formula; symmetry; functional; remark; calculated band gap [eV]; measured
Tl3PmDy2S6; #12; r2SCAN+rVV10; 4f levels left out; 1.8; -
CuSiO3·H2O; R-3; MS2; -; 2.1; band gap 3.8 eV (rhombohedral dioptase, hexahydrate, powder, 300 K, UV-VIS reflectance)
LuLi2Ag3; P-3m1; r2SCAN+D3(BJ)+SOC; -; 0.0; -
C10H8Cl2Fe; #15; HSE06; -; 4.9; -